## Ga2BP3 (Cmc21, #36), [010] axis strained uniaxially by +1.5%
r2SCAN meta-GGA results
computed smallest direct gap: 1.630 eV

## C10H8Br2I2N2Pd (P-1, #2)
r2SCAN+rVV10 results
computed smallest direct gap: 1.956 eV

## NaAlAsH (P63mc, #186)
HSE06 hybrid DFT results
computed smallest direct gap: 3.377 eV

## In3Al2P4As (R3m, #160)
SOGGA11 results
computed smallest direct gap: 0.591 eV

## LaS2 (C2/m, #12), at the lattice parameters of LaSe2
DD-RSH-CAM results
computed smallest direct gap: 3.721 eV

## CaTlSCl, isolated sheet, parallel-stacked bilayer, Tl on top of Cl
DFT-LDA results
computed smallest direct gap: 1.351 eV

## KRbCd2Sb2Cl12 (C2)
HSE06 hybrid DFT results
computed smallest direct gap: 4.365 eV

## HfTiGe2O8 (I-4, #82)
HSE06 hybrid DFT results
computed smallest direct gap: 4.343 eV
median energy of the optical transitions: 9.634 eV

## P4Te3S3 (Cm, #8)
r2SCAN-L results
computed smallest direct gap: 0.664 eV

## Ca3PbSe4 (Pmmm, #47)
DFT (PBEsol) results
computed smallest direct gap: 1.948 eV

## Ga3Al4P6As (R3m, #160), biaxial ε∥ = +3.6%, (0001) plane
evGW0@PBEsol results
computed smallest direct gap: 1.913 eV

## Cs2Na2ZrS3Se (P1)
DD-r2SCANH results
computed smallest direct gap: 5.447 eV

## wurtzite-derived Zn2PN3
M08-HX results
computed smallest direct gap: 8.157 eV

## MgHfN2 (P3m1, #156)
HSE06 hybrid DFT results
computed smallest direct gap: 4.439 eV

## Ca2AuO2Cl (R-3m), on the lattice of Ca2AuO2Br
HSE06 hybrid DFT results
computed smallest direct gap: 4.199 eV

## Cs2SrMg2S4 (C2/m, #12), biaxial ε∥ = +0.8%, (001) plane
HSE06 hybrid DFT results
computed smallest direct gap: 3.720 eV
energy relative to the unstrained cell: 0.742 meV/atom
mean in-plane stress, positive in tension: 0.489 GPa

## YInGe2O7 (C2, #5), biaxial ε∥ = -2%, (001) plane
HSE06 hybrid DFT results
computed smallest direct gap: 4.906 eV

## LiScSe2 (P3m1, #156)
DFT-LDA results
computed smallest direct gap: 1.879 eV

## MgSnBi2 (I-42d, #122), at 6 GPa
HSE06 hybrid DFT results
computed smallest direct gap: 0.291 eV

## AgAlO2 (I-42d, #122)
HSE06 hybrid DFT results
computed smallest direct gap: 2.646 eV

## LaAlH6 (Fm-3m, #225)
DD-RSH-CAM results
computed smallest direct gap: 4.993 eV

## stannite-type Cu2HgSiTe4, at 3 GPa
evGW@r2SCAN results
computed smallest direct gap: 0.730 eV

## Cu3VSSe3 (R3m, #160)
r2SCAN meta-GGA results
computed smallest direct gap: 1.381 eV

## M'-YTaO4 (P2/c, #13)
HSE06 hybrid DFT results
computed smallest direct gap: 6.168 eV
measured: YTaO4 (C2/c): band gap = 5.0 eV (transmittance)